Calculated properties

1. BaNi2Si2 (P4/nmm): DFT (r2SCAN) Re(ε) at 633 nm -2.2, ε″(633 nm) 14
2. Cs2PdH6 (Fm-3m): HSE06+BSE energy of the first bright exciton 3.727 eV, index of refraction at 589 nm (excitons included) 1.953
3. Cs2AuZnO (P21/m): r2SCAN+rVV10 gold 5d density of states at the Fermi energy per eV per gold atom 0.022, zinc 3d density of states at the Fermi energy per eV per zinc atom 0.006, oxygen 2p density of states at the Fermi energy per eV per oxygen atom 0.052
4. Ti2Pt2InSb (I-42d), at 600 K: DFT (r2SCAN) third-order anharmonic force in classically sampled thermal configurations as a percent of the harmonic force 22, Γ_4ph as a percentage of Γ_total for heat-carrying phonons 9, coherences' conductivity κC as a percentage of total lattice thermal conductivity 5
5. Mg2PdAl (P4/mmm): DFT (r2SCAN) single-crystal elastic constant C13 76.49 GPa, single-crystal elastic constant C33 109.9 GPa, single-crystal elastic constant C44 69.56 GPa, Poisson's ratio (Voigt–Reuss–Hill average) 0.315
6. Ba2B4Se13 (P21/c): DFT (r2SCAN) volume 25 A^3/atom; vs measured: volume = 24.36 Å³/atom (diffraction)
7. BaMg2ZnGa (I4mm): DFT (r2SCAN) (remark: metallic, and in good metals electrons carry most of the heat) electronic contribution to the thermal conductivity at 300 K (Wiedemann–Franz law) 26 W m⁻¹ K⁻¹, ratio of bulk to shear moduli (K/G) 1.66, P-wave velocity VP 4.08 km s⁻¹, transverse sound velocity 2.36 km s⁻¹, Debye sound velocity vD 2.62 km s⁻¹, θD 264 K, κ_min 0.56 W m⁻¹ K⁻¹
8. Cd2Zn2TeSe3 (C2): HSE06 + SOC intrinsic conductivity normalised by the relaxation time τ at 900 K 0.00017 ×10¹⁸ per Ω m s
9. CaGa2As2O7 (R32): DFT (r2SCAN) bulk modulus K 70 GPa
10. La3AlO (P4/mmm): hybrid DFT (HSE06) lowest zone-center optical phonon frequency (negative if imaginary) 65.35 cm⁻¹
11. MgZrO3 (magnesium zirconate) (R3c), T = 600 K: DFT (r2SCAN) lattice thermal conductivity 5.1 W m⁻¹ K⁻¹, monoisotopic lattice thermal conductivity 5.1 W m⁻¹ K⁻¹, κL at 100 nm grain size 3.8 W m⁻¹ K⁻¹, thermal diffusivity due to phonons 1.5 mm²/s, isochoric heat capacity Cv 3.34 MJ/(m³ K), heat-capacity-weighted anharmonic phonon linewidth as a percentage of frequency 3.6
12. SnSi3S8 (C2): MACE-MPA-0 (machine-learned potential) arithmetic mean of the Voigt and Reuss shear moduli 15.17 GPa, Hill-averaged Young's modulus 37.58 GPa, Poisson's ratio (Voigt–Reuss–Hill average) 0.239, speed of sound (longitudinal, polycrystalline) 4.154 km s⁻¹, aggregate shear-wave velocity VS 2.433 km s⁻¹, Debye temperature (elastic) 275.4 K
13. Sc4NBrCl4 (C2/m): DFT (r2SCAN) Cl 3p PDOS per atom integrated over occupied states 5.4, centroid of the occupied Cl 3p PDOS (EF = 0) -6.43 eV
14. HfZrO4 (HZO) (Pc), yttrium-aluminum pair (Y_Zr–Al_Zr), ordered alloy structure: hybrid DFT (HSE06) (remark: shallow levels aren't counted) lowest stable charge state q_min -2 e
15. ZrVO4 (I41md): r2SCAN+U Bader volume averaged over Zr sites 10.0 Å^3, Bader volume averaged over V sites 6.9 Å^3, Bader volume averaged over O sites 12.8 Å^3
16. Fm-3m ZrC(100) on Fm-3m MnSe(100): r2SCAN+rVV10 (remark: this method failed a lab check: work of separation) work of separation W_sep 0.83 J/m²